Computed values

[r²SCAN+U] SrMn(CO3)2 (P312): mean atomic volume = 12.3 Å3/atom
[r²SCAN with HSE06 band edges] PtPd2MgO6 (Cmmm), vacancy on the O sublattice, site 8p at 0.21 0.37 0: charge-state transition level (0/-) referenced to the VBM = 0.16 eV, charge-state transition level (0/-) under the CBM = 0.33 eV
[r²SCAN+rVV10] C6H6N2O4S (P2_1): band gap pressure coefficient = -61.0 meV/GPa, computed dE_g/d ln V = 0.88 eV, computed rate of change of the minimum vertical gap with the natural logarithm of volume = 0.88 eV, bulk modulus of elasticity = 14.4 GPa
[r²SCAN with HSE06 band edges] largely disordered Hf3Cr on amorphous Al2O3 with 4.5 O/nm² between them (remark: a learned potential made the glass; doubtful): Schottky barrier to the valence band = 4.799 eV
[MN15-L] C20H14F4O4 (P-1), at 1 GPa: computed E_g^dir = 2.748 eV
[r²SCAN+U+rVV10] VYRbCl6 (P-31c): paramagnetic Curie–Weiss temperature = 0.96 K
[HSE06 hybrid DFT] SrTiP2O8 (C2/c), (100) surface, outermost layer a half layer of Sr, subsurface O, from the bulk band edges: CBM depth below vacuum = 1.16 eV
[r²SCAN+U] Bi2MnSnO6 (R3): Néel temperature = 3.4 K, mean-field estimate of the ordering temperature = 9.7 K, paramagnetic Curie–Weiss temperature = -27 K
[r²SCAN+U] PuBiPbO6 (P-31c): ΔE_hull = 178 meV atom⁻¹, mass per unit volume = 8.49 g/cm3
[HSE06 + spin-orbit coupling] In6Ba4O13 (Iba2): S_a (undoped, 900 K) = -159 uV/K, thermoelectric power of the undoped crystal parallel to the b axis at 900 K = -1041 uV/K, Seebeck tensor component S_cc at 900 K without doping = -114 uV/K
[r2SCAN meta-GGA] Y2HfZrP4 (P2/m): absorptive part ε_2 of the interband dielectric function averaged from 800 to 2500 nm = 6.7
[HSE06 hybrid DFT] InSbTe3 (R3m): computed minimum direct band gap = 0.87 eV, computed band gap with SOC = 0.14 eV
[r2SCAN meta-GGA] IrMoV6 (Amm2): zz component of the Mo electric-field-gradient tensor in its principal axis system = -3.34 ×10²¹ V/m², EFG asymmetry parameter η at the Mo site = 0.19, modulus of the molybdenum nuclear quadrupole coupling e²Qq/h = 1.78 MHz, position of the highest-frequency peak in the molybdenum NQR spectrum = 0.530 MHz
[r2SCAN meta-GGA] TaHfO3N (P2_1), at 600 K: size of cubic forces relative to harmonic forces in per cent for classical thermal motion = 17, percentage of the inverse lifetime of heat-carrying phonons due to four-phonon collisions = 5, wave-like tunneling share of κ_L in percent = 9
[DFT (PBEsol)] MgSn2O3 (Pmn2_1), +2% biaxial strain in the (001) plane: mean atomic volume = 18.9 Å3/atom
[r²SCAN + spin-orbit coupling] LiGeBO4 (I-4): valence-band spin splitting Δ_v = 3 meV, spin splitting of the conduction band = 0.00 meV
[r²SCAN+rVV10] InAgFr2Br6 (Fm-3m): occupied Br 4p band center relative to the valence band maximum = -1.79 eV
[r²SCAN+U shifted to the HSE06 gap] CaFe4(PO4)4 (P-1): principal refractive index at 589 nm (axis inclined 29° to c) = 1.73, index of refraction at 38° to the a-axis for a wavelength of 589 nm = 1.79, index of refraction at 52° to the a-axis for a wavelength of 589 nm = 1.80
[r2SCAN meta-GGA] NiRhGa2 (P4/mmm): partial DOS of Ni 3d states at E_F per eV and Ni atom = 0.68, partial DOS of Rh 4d states at E_F per eV and Rh atom = 0.62, partial DOS of Ga 4s states at E_F per eV and Ga atom = 0.044, partial DOS of Ga 4p states at E_F per eV and Ga atom = 0.22
[HISS+SOC] ULi2O4 (I4/mmm): mean atomic volume = 13.6 Å3/atom [lab value: ULi2O4 (Pnma): volume = 11.73 Å³/atom (diffraction)]
[r2SCAN meta-GGA] Ti4GaN2S (P-6m2): compression modulus = 176 GPa
[r2SCAN meta-GGA] BiNbTi6 (Amm2): Ti 3d orbital occupancy per atom = 2.9, titanium 3d band centre (filled states only, Fermi level at zero) = -1.16 eV, Nb 4d orbital occupancy per atom = 4.6, niobium 4d band centre (filled states only, Fermi level at zero) = -1.32 eV, Bi 6s orbital occupancy per atom = 1.6, bismuth 6s band centre (filled states only, Fermi level at zero) = -12.05 eV
[r²SCAN shifted to the HSE06 gap] ZnCdHg2S4 (I-42m): ordinary refractive index at 589 nm = 2.72, n_c(589 nm) = 2.76
[HSE06 hybrid DFT] OsCaTl2O6 (C2/m): computed E_g = 0.40 eV
[HSE06 + spin-orbit coupling] GaMg2Li (Fm-3m), holes: absolute Seebeck coefficient S(T = 600 K) at doping level N = 1e+18 cm⁻³ = -5 uV/K, absolute Seebeck coefficient S(T = 600 K) at doping level N = 1e+19 cm⁻³ = -5 uV/K, absolute Seebeck coefficient S(T = 600 K) at doping level N = 1e+20 cm⁻³ = -4 uV/K, absolute Seebeck coefficient S(T = 600 K) at doping level N = 1e+21 cm⁻³ = 5 uV/K
[r2SCAN meta-GGA] IrSc3 (Pnma): G-modulus = 32.4 GPa, elastic modulus (E) = 86.2 GPa, Poisson's ratio ν = 0.33, mass per unit volume = 6.35 g/cm3, bulk modulus of elasticity = 84.7 GPa, universal elastic anisotropy index = 0.25
[r2SCAN meta-GGA] Al2Rb2Si3O10 (Fdd2): √⟨u_a²⟩ of Si at 298 K = 0.089 Å, root-mean-square displacement of silicon atoms along b at 298 K = 0.087 Å, u_rms of Si along c at 298 K = 0.083 Å, √⟨u_a²⟩ of O at 298 K = 0.121 Å, root-mean-square displacement of oxygen atoms along b at 298 K = 0.115 Å, u_rms of O along c at 298 K = 0.119 Å
[r2SCAN meta-GGA] Mg2CuGa4 (P4/mmm), (104) surface: surface energy per unit area = 0.70 J/m2
[r2SCAN meta-GGA] Al3Cu2NiTi2Sc (Amm2): average Bader volume per Sc atom = 10.9 Å3, average Bader volume per Ti atom = 11.5 Å3, average Bader volume per Ni atom = 25.4 Å3, average Bader volume per Cu atom = 23.1 Å3, average Bader volume per Al atom = 9.9 Å3
[DFT (PBEsol)] Sc2Bi2SrO7 (R32) (remark: without LO-TO splitting): highest phonon wavenumber at q = 0 (without LO–TO splitting) = 775 cm-1
[r2SCAN meta-GGA] In5RhY3 (P-62m): compression modulus = 77 GPa
[r²SCAN+rVV10] TiZr2Te4 (C2/m): magnitude of the Ti spin magnetic moment with spin-orbit coupling = 1.14 μ_B